Gd3MoO7 [Pnma] was studied in r²SCAN+U, where its net magnetic moment equals 0.73 μB/atom.
Ba4CrCuF12 [C2/m] was studied in HSE06, where its net magnetic moment equals 0.17 μB/atom.
Cs$_{2}$AgGdCl$_{6}$ [#225] was studied in r²SCAN+rVV10, where its net magnetic moment equals 0.70 μB/atom.
Within PBE0, CuTaO$_{3}$ [#12] is found to have a net magnetic moment of 0.00 μB/atom.
K$_{4}$La$_{3}$PaS$_{8}$ [#166] was studied in r²SCAN+rVV10, where its net magnetic moment equals 0.00 μB/atom.
PbCaFeN$_{2}$ [#12] was studied in PBEsol, where its net magnetic moment equals 0.35 μB/atom.
Ru2TaSn [I4/mmm] was studied in r2SCAN, where its net magnetic moment equals 0.00 μB/atom.
Mg$_{2}$Mn$_{3}$VS$_{8}$ [#12] was studied in r2SCAN, where its net magnetic moment equals 0.43 μB/atom.
Within r²SCAN+rVV10, Li$_{3}$La$_{3}$In$_{8}$ [#71] is found to have a net magnetic moment of 0.00 μB/atom.
Within PBEsol, Co$_{8}$MnAl$_{3}$Ga$_{4}$ [#221] is found to have a net magnetic moment of 0.31 μB/atom.
Within rVV10, NiMoO$_{3}$ [#148] is found to have a net magnetic moment of 0.21 μB/atom.
Within r²SCAN+rVV10, SrSnP [#129] is found to have a net magnetic moment of 0.00 μB/atom.
Rb3CrS3 [P-1] was studied in r²SCAN+rVV10, where its net magnetic moment equals 0.21 μB/atom.
silver rhodium hafnium oxide (Ag3RhHfO5) [P-1] was studied in r²SCAN+rVV10 (remark: the magnetic order is undecided), where its net magnetic moment equals 0.03 μB/atom.
Ca4Mg13Al12 [I-43m] was studied in r2SCAN, where its net magnetic moment equals 0.00 μB/atom.
In experiments on Fe3N (P6322), the saturation moment per atom is 1.5 μB (spontaneous magnetisation). Within r2SCAN, Fe3N [C2221] is found to have a net magnetic moment of 0.00 μB/atom.